Task: estimate the OFR2 result for Hg₃SnSeTe₃ (P4/mmm) (on the lattice of Pb3SnSeTe3).
Answer: near-Fermi-level density of states (DOS, window half-width ≈ 0.2 eV) 0.537 states/eV per atom

Task: estimate the PBEsol+SOC result for Fe₃Ir (P4/mmm).
Answer: near-Fermi-level density of states (DOS, window half-width ≈ 0.2 eV) 0.780 states/eV per atom, maximum spin magnetic moment on a single atom 2.665 μB and largest magnitude of the atomic orbital moment μL 0.101 μB

Q: What does HSE give for Ca₅Ag₄Al (P4/mmm) (remark: doubtful)?
A: The near-Fermi-level density of states (DOS, window half-width ≈ 0.2 eV) is 0.558 states/eV per atom.

Q: What does r²SCAN give for BaIn4GeSi2 (P4/mmm) (on the lattice of BaMg4GeSi2)?
A: The near-Fermi-level density of states (DOS, window half-width ≈ 0.2 eV) is 0.487 states/eV per atom.

Q: What does HSE give for La₂Co₄Ge₃As (Amm2) (on the lattice of La2Co4Sb3As) (remark: doubtful: it relaxed to a cell whose proportions differ from the given one's by over 8%)?
A: The near-Fermi-level density of states (DOS, window half-width ≈ 0.2 eV) is 0.235 states/eV per atom, the spin polarization near EF is 2.27 % and the maximum spin magnetic moment on a single atom is 1.970 μB.

Task: estimate the vdW-DF-cx result for Nb₃B₄ (Immm) (+1.5% shear strain between [010] and [100]).
Answer: near-Fermi-level density of states (DOS, window half-width ≈ 0.2 eV) 0.296 states/eV per atom

Task: estimate the GGA-PBEsol result for TaNbCr4 (F-43m) (on the lattice of HfNbCr4).
Answer: near-Fermi-level density of states (DOS, window half-width ≈ 0.2 eV) 1.106 states/eV per atom

Task: estimate the r2SCAN+rVV10 result for MoSn2S5Se (P3m1).
Answer: near-Fermi-level density of states (DOS, window half-width ≈ 0.2 eV) 0.147 states/eV per atom

Task: estimate the MVS result for Mn₃Pt (Pm3̄m) (+1% biaxial strain in the (110) plane).
Answer: near-Fermi-level density of states (DOS, window half-width ≈ 0.2 eV) 0.808 states/eV per atom, Fermi-surface average of vF 3.439 10⁵ m/s, spin polarization near EF -33.41 % and maximum spin magnetic moment on a single atom 3.483 μB
Experiment gives Mn3Pt (Pm-3m) an ordered moment of 3 μB (for Mn, give or take 0.3, at 77 K, by neutron diffraction, on a powder).

Task: estimate the HSE result for Ta₃NbW₂Pt₂ (Pmm2).
Answer: near-Fermi-level density of states (DOS, window half-width ≈ 0.2 eV) 0.512 states/eV per atom

Task: estimate the HSE result for MgCu₅Sn (P4/mmm).
Answer: near-Fermi-level density of states (DOS, window half-width ≈ 0.2 eV) 0.316 states/eV per atom

Q: What does MS-B86bl give for V₂CO (P6₃/mmc) (+2.4% shear strain between [0001] and [1-100])?
A: The near-Fermi-level density of states (DOS, window half-width ≈ 0.2 eV) is 0.544 states/eV per atom.

Q: What does GGA-PBEsol give for Hf₂RhAl₃ (R3̄m)?
A: The near-Fermi-level density of states (DOS, window half-width ≈ 0.2 eV) is 0.792 states/eV per atom, the Hill-averaged shear modulus GH is 90.74 GPa, the E_Hill is 226.6 GPa, the single-crystal elastic constant C11 is 262.0 GPa, the single-crystal elastic constant C12 is 82.45 GPa and the single-crystal elastic constant C13 is 95.12 GPa.

Q: What does r²SCAN give for Ag₂CuAlTe₄ (I4̄) (on the lattice of Ag2CuAlSe4)?
A: The near-Fermi-level density of states (DOS, window half-width ≈ 0.2 eV) is 0.522 states/eV per atom.

Task: estimate the r²SCAN result for ordered Sn₀.₄Ge₀.₆ (R3m).
Answer: near-Fermi-level density of states (DOS, window half-width ≈ 0.2 eV) 0.033 states/eV per atom

Q: What does HSE give for AuIn₂ (Fm3̄m) (+1.6% uniaxial strain along [111])?
A: The near-Fermi-level density of states (DOS, window half-width ≈ 0.2 eV) is 0.306 states/eV per atom, the Fermi-surface average of vF is 13.58 10⁵ m/s and the σ_uniaxial (tensile > 0) is -0.059 GPa.